Calculated properties

- Cr2RuN (R3m): r2SCAN elastic modulus c<sub>11</sub> 405 GPa, elastic modulus c<sub>12</sub> 96.2 GPa, elastic modulus c<sub>13</sub> 114 GPa, elastic modulus c<sub>33</sub> 465 GPa, elastic modulus c<sub>44</sub> 117 GPa, elastic modulus c<sub>14</sub> -2.6 GPa
- NH4La(SO4)2 (P21/m): HSE06 calculated lowest direct bandgap 7.62 eV, calculated E<sub>g</sub> (with SOC) 7.41 eV
- Bi<sub>3</sub>O<sub>4</sub>Cl (P4/mmm, No. 123): r2SCAN+SOC valence-band spin splitting 0.00 meV, spin-splitting parameter α of the valence band 0.00 eV Å, energy separation of the spin-split conduction bands 0.00 meV, CB spin-splitting coefficient α 0.00 eV Å
- Ca<sub>2</sub>Au<sub>5</sub>Zn<sub>4</sub> (Immm, No. 71): r2SCAN N_3d(E<sub>F</sub>) of Ca in states/(eV·Ca atom) 0.34, N_5d(E<sub>F</sub>) of Au in states/(eV·Au atom) 0.074, N_3d(E<sub>F</sub>) of Zn in states/(eV·Zn atom) 0.006
- beryllium telluride (F-43m, No. 216): PBEsol (remark: without LO-TO splitting) top zone-centre optical mode 473 cm-1; vs expt.: BeTe (F-43m): highest zone-centre phonon 461 cm⁻¹ (film, Raman scattering)
- Mg<sub>6</sub>ZnAlSbTe<sub>7</sub> (Pm, No. 6): a search for surface states (r2SCAN+rVV10) (remark: may differ on a face or cut of like energy; a learned potential puts a cut that couldn't be used 0.07 J/m² lower) calculated part of the energy gap E<sub>g</sub> taken up by surface states 0.32 eV, calculated intrusion of filled surface bands into the bulk gap 0.08 eV, calculated intrusion of empty surface bands into the bulk gap 0.24 eV
- TbCuB<sub>5</sub>O<sub>10</sub> (Ibam, No. 72): r2SCAN elastic modulus c<sub>11</sub> 124 GPa, elastic modulus c<sub>12</sub> 67.6 GPa, elastic modulus c<sub>13</sub> 50.1 GPa, elastic modulus c<sub>22</sub> 304 GPa, elastic modulus c<sub>23</sub> 185 GPa, elastic modulus c<sub>33</sub> 474 GPa
- Zn2(BO3)(OH) (P21): an optimally tuned hybrid (PBE-based, with a spin-orbit correction) calculated direct–fundamental bandgap difference (optimally tuned hybrid functional) 0.20 eV